Calculations on Sr2ZrSnO6 in C2/m, monoclinic with DD-r2SCANH yield a calculated lowest direct bandgap of 7.001 eV. With DFT (PBEsol), we obtain for MgZnCd2Te4 in Cm, monoclinic (-1.5% biaxial strain in the (010) plane) a calculated lowest direct bandgap of 1.044 eV. With DFT-LDA, we obtain for LiBa2CuSb2 in P-6m2 a calculated lowest direct bandgap of 0.479 eV. Calculations on Li3YSc2S3Te3 in P31m (+0.8% biaxial strain in the (10-10) plane) with HSE06 hybrid DFT yield a calculated lowest direct bandgap of 2.451 eV, an E_strain of 0.844 meV/atom and a mean biaxial stress (tension positive) of 0.680 GPa. Calculations on RuPSe in P2_1/c, monoclinic (at 9 GPa) with BLYP yield a calculated lowest direct bandgap of 0.910 eV. With r2SCAN meta-GGA, we obtain for a (100)-oriented film of BaCuSF (barium copper sulfide fluoride) (about 8 Å thick) a calculated lowest direct bandgap of 2.126 eV. Calculations on GaPO4 (gallium orthophosphate) in I-4, tetragonal (+0.5% uniaxial strain along [110]) with r2SCAN meta-GGA yield a calculated lowest direct bandgap of 5.771 eV. Experiment gives unstrained GaPO4 (P3121) a band gap of 7.1 eV. With HSE06 hybrid DFT, we obtain for RbNaAg2Se2 in P-3m1, trigonal a calculated lowest direct bandgap of 0.945 eV. With r2SCANh, we obtain for hafnon (hafnium orthosilicate) a calculated lowest direct bandgap of 7.361 eV. With TASK, we obtain for ZnTe (zinc telluride) in P6_422, hexagonal (+0.75% uniaxial strain along [0001]) a calculated lowest direct bandgap of 1.593 eV. As measured, unstrained ZnTe (F-43m) has a band gap of 2.26 eV. With r2SCAN meta-GGA, we obtain for C2H7N3O2 in P-1, triclinic a calculated lowest direct bandgap of 4.051 eV. Calculations on the (11-20) facet of CsRhSe2 in P-3m1, trigonal (11.6 Å film) with HISS yield a calculated lowest direct bandgap of 1.597 eV.